Calculated properties

When NbNiB2 (Pnma) is calculated with DFT (PBE), the shear modulus is 176 GPa and the tensile modulus is 434 GPa.
When the mercury sulfide HgS (Cmc2_1, no. 36) is calculated with PET-OMAD-S (machine-learned potential), the V/N is 25.3 A^3/atom. In the lab, HgS (F-43m) shows a volume of 25.05 Å³/atom (diffraction).
When LiNiO8ScV2 (Cm, no. 8) is calculated with r2SCAN+U, the density is 3.74 g cm⁻³ and the signed distance to the hull of all other phases (positive above) is 24 meV atom⁻¹.
When the chromium oxide CrO2 (Pbcn, no. 60) is calculated with r2SCAN meta-GGA, the density is 5.00 g cm⁻³, the signed distance to the hull of all other phases (positive above) is 36 meV atom⁻¹, the cohesive energy per atom is 5.21 eV per atom and the DOS at the Fermi level is 0.22 per eV per atom. Experiment gives CrO2 (P42/mnm) a density of 4.8 g/cm³ (powder) and a cohesive energy of 5.16 eV per atom.
When the thallium mercury fluoride Tl2HgF4 (I4/mmm, no. 139) is calculated with HSE06 hybrid DFT, the computed bandgap is 3.71 eV.
When the Th-Ir-Al compound ThIr2Al2 (P4/nmm, no. 129) is calculated with r2SCAN meta-GGA, the density is 12.06 g cm⁻³, the signed distance to the hull of all other phases (positive above) is 31 meV atom⁻¹, the cohesive energy per atom is 6.47 eV per atom and the DOS at the Fermi level is 0.76 per eV per atom.
When Ca2ZnN2 (I4/mmm) is calculated with HSE06 hybrid DFT, the computed Eg^dir is 1.97 eV. Experimentally, it has a smallest direct gap of 1.9 eV (crystalline Ca2ZnN2, powder).
When SrOs2As2 (I4/mmm) is calculated with r2SCAN meta-GGA, the density is 10.15 g cm⁻³, the cohesive energy per atom is 5.17 eV per atom and the DOS at the Fermi level is 0.45 per eV per atom.
We ran r2SCAN meta-GGA on the rubidium barium niobium oxide RbBa2Nb3O10 (Amm2, no. 38) (remark: without LO-TO splitting) and found that its highest optical phonon frequency at Γ is 916 cm-1.
We ran r2SCAN meta-GGA on KO6P2Sc (P6_3/mmc, no. 194) and found that its density is 2.83 g cm⁻³, its signed distance to the hull of all other phases (positive above) is 58 meV atom⁻¹ and its cohesive energy per atom is 5.62 eV per atom.
We ran DFT (PBEsol) on the lead fluoride PbF2 (Fm-3m, no. 225) and found that its K0 is 78 GPa. In experiments on PbF2 (Fm-3m), the bulk modulus is 61.07 GPa (fluorite, single crystal, from stiffness constants).
When IMn2N (Pna2_1, no. 33) is calculated with r2SCAN+rVV10, the density is 5.16 g cm⁻³, the signed distance to the hull of all other phases (positive above) is 186 meV atom⁻¹ and the cohesive energy per atom is 3.81 eV per atom.